{"compound": "Ge2Sb2Se3S2", "space_group": "P-3m1", "method": "DFT-r2SCAN", "electronic permittivity": 24.58}
{"compound": "rubidium tin fluoride (Rb3Sn2F7)", "space_group": "No. 42", "method": "DFT-r2SCAN", "electronic permittivity": 2.39, "lowest optical vibration at Γ [cm⁻¹]": -53, "highest vibration at Γ, with the longitudinal shift [cm⁻¹]": 461}
{"compound": "Sc2SnSe4", "space_group": "Pnma", "method": "DFT-r2SCAN", "electronic permittivity": 10.53}
{"compound": "Li2SrTa2O7", "space_group": "I4/mmm", "method": "DFT-r2SCAN", "electronic permittivity": 4.24, "lowest optical vibration [cm⁻¹]": 72, "highest vibration at Γ, with the longitudinal shift [cm⁻¹]": 838}
{"compound": "thallium strontium chloride (Tl3SrCl5)", "space_group": "No. 8", "method": "DFT-r2SCAN", "electronic permittivity": 3.99}
{"compound": "rubidium uranium zirconium oxide (Rb2UZrO6)", "space_group": "No. 225", "method": "DFT (LDA)", "electronic permittivity": 5.22, "lowest optical vibration at Γ [cm⁻¹]": 118, "highest vibration at Γ, with the longitudinal shift [cm⁻¹]": 821, "mean frequency of the polar vibrations [cm⁻¹]": 244}
{"compound": "sodium iridium sulfide (NaIrS2)", "space_group": "No. 227", "method": "DFT-r2SCAN", "electronic permittivity": 8.83}
{"compound": "TlHCO2 (thallium formate)", "space_group": "No. 52", "method": "DFT-r2SCAN", "electronic permittivity": 3.29, "lowest optical vibration at Γ [cm⁻¹]": 23, "highest vibration at Γ, with the longitudinal shift [cm⁻¹]": 2932}
{"compound": "KSCN", "space_group": "Ima2", "method": "DFT-r2SCAN", "electronic permittivity": 2.65, "lowest optical vibration at Γ [cm⁻¹]": 52, "highest vibration at Γ, with the longitudinal shift [cm⁻¹]": 2119, "mean frequency of the polar vibrations [cm⁻¹]": 76}
{"compound": "BaGaO4B", "space_group": "No. 143", "method": "DFT-r2SCAN", "electronic permittivity": 3.08, "lowest optical vibration at Γ [cm⁻¹]": 101, "highest vibration at Γ, with the longitudinal shift [cm⁻¹]": 1368, "mean frequency of the polar vibrations [cm⁻¹]": 142}
{"compound": "LiCaN", "space_group": "P4/nmm", "method": "DFT-r2SCAN", "electronic permittivity": 5.71, "lowest optical vibration at Γ [cm⁻¹]": 187, "highest vibration at Γ, with the longitudinal shift [cm⁻¹]": 596, "lowest polar vibration [cm⁻¹]": 209, "static birefringence": 0.44}
{"compound": "RbB2F7", "space_group": "No. 5", "method": "DFT-r2SCAN", "electronic permittivity": 1.73}
{"compound": "Na3Mg2TaO6", "space_group": "C2/m", "method": "DFT-r2SCAN", "electronic permittivity": 3.20, "lowest optical vibration at Γ [cm⁻¹]": 157, "highest vibration at Γ, with the longitudinal shift [cm⁻¹]": 711}
{"compound": "LiYSe2", "space_group": "R-3m", "method": "DFT-r2SCAN", "electronic permittivity": 6.08}
{"compound": "β-tellurium dioxide", "method": "DFT-r2SCAN", "electronic permittivity": 4.84, "observed": "TeO2 (alpha, tetragonal paratellurite, P41212): electronic permittivity 5.38 (single crystal, along c, 300 K, FT-IR reflectance)"}
{"compound": "sodium gold sulfide (NaAuS2)", "space_group": "No. 12", "method": "DFT-r2SCAN", "electronic permittivity": 6.94, "lowest optical vibration at Γ [cm⁻¹]": 100, "highest vibration at Γ, with the longitudinal shift [cm⁻¹]": 358}
{"compound": "barium lead zirconium oxide (Ba2PbZrO6)", "space_group": "No. 155", "method": "DFT-r2SCAN", "electronic permittivity": 4.99, "lowest optical vibration at Γ [cm⁻¹]": 28, "highest vibration at Γ, with the longitudinal shift [cm⁻¹]": 760, "mean frequency of the polar vibrations [cm⁻¹]": 139}
{"compound": "CsBOS", "space_group": "R3m", "method": "DFT-r2SCAN", "electronic permittivity": 2.86}
{"compound": "NaCuO2 (sodium cuprate(III))", "space_group": "No. 12", "method": "DFT-r2SCAN", "electronic permittivity": 5.08, "lowest optical vibration [cm⁻¹]": 158, "highest vibration at Γ, with the longitudinal shift [cm⁻¹]": 709, "frequency of Na in step with its own copies [cm⁻¹]": 203}
{"compound": "PbLaAgCl6", "space_group": "P3", "method": "DFT-r2SCAN", "electronic permittivity": 4.38}
{"compound": "KTaP2O8", "space_group": "No. 12", "method": "DFT-r2SCAN", "electronic permittivity": 2.89}
{"compound": "Zr2O7C4", "space_group": "No. 65", "method": "DFT-r2SCAN", "electronic permittivity": 3.39}
{"compound": "trirutile-type magnesium tantalate", "method": "DFT-HSE06", "electronic permittivity": 4.36, "lowest optical vibration at Γ [cm⁻¹]": 28, "highest vibration at Γ, with the longitudinal shift [cm⁻¹]": 903}
{"compound": "Na3AsS3 (sodium thioarsenite)", "space_group": "No. 198", "method": "DFT-r2SCAN", "electronic permittivity": 4.15, "lowest optical vibration at Γ [cm⁻¹]": 68, "highest vibration at Γ, with the longitudinal shift [cm⁻¹]": 377, "mean frequency of the polar vibrations [cm⁻¹]": 124}
{"compound": "3R-MoS2", "space_group": "R3m", "method": "HSE06+D3", "electronic permittivity": 12.07, "lowest optical vibration at Γ [cm⁻¹]": 308, "highest vibration at Γ, with the longitudinal shift [cm⁻¹]": 502, "observed": "MoS2 (2H, P63/mmc): electronic permittivity 6.25 (single crystal, along c, 298 K, infrared reflectance)"}
{"compound": "TiO2", "space_group": "P2/m", "method": "DFT-r2SCAN", "electronic permittivity": 6.37, "lowest optical vibration [cm⁻¹]": -69, "highest vibration at Γ, with the longitudinal shift [cm⁻¹]": 882, "largest principal Born charge of Ti [e]": 7.98, "largest principal refractive index": 2.72, "observed": "TiO2 (rutile, P42/mnm): electronic permittivity 7.37 (weighted mean over directions)"}
{"compound": "NaB5C", "space_group": "No. 139", "method": "DFT-r2SCAN", "electronic permittivity": 5.69, "lowest optical vibration at Γ [cm⁻¹]": 136, "highest vibration at Γ, with the longitudinal shift [cm⁻¹]": 1361}
{"compound": "SnBrF", "space_group": "Cmce", "method": "DFT-r2SCAN", "electronic permittivity": 4.72}
{"compound": "InTiTaO6", "space_group": "Pna21", "method": "DFT-r2SCAN", "electronic permittivity": 5.00, "lowest optical vibration at Γ [cm⁻¹]": 73, "highest vibration at Γ, with the longitudinal shift [cm⁻¹]": 844, "mean frequency of the polar vibrations [cm⁻¹]": 246}
{"compound": "Re2O13S2", "space_group": "No. 57", "method": "DFT-r2SCAN", "electronic permittivity": 3.57}
{"compound": "sodium titanium osmium oxide (Na4Ti3OsO12)", "space_group": "No. 14", "method": "DFT-r2SCAN", "electronic permittivity": 9.89, "lowest optical vibration [cm⁻¹]": -161, "highest vibration at Γ, with the longitudinal shift [cm⁻¹]": 886, "largest principal Born charge of Ti [e]": 8.87, "largest principal refractive index": 3.18}
{"compound": "TiNa3OF5", "space_group": "No. 4", "method": "DFT-r2SCAN", "electronic permittivity": 2.19, "lowest optical vibration [cm⁻¹]": 58, "highest vibration at Γ, with the longitudinal shift [cm⁻¹]": 944, "polar coupling factor 1/ε∞ − 1/ε0": 0.340}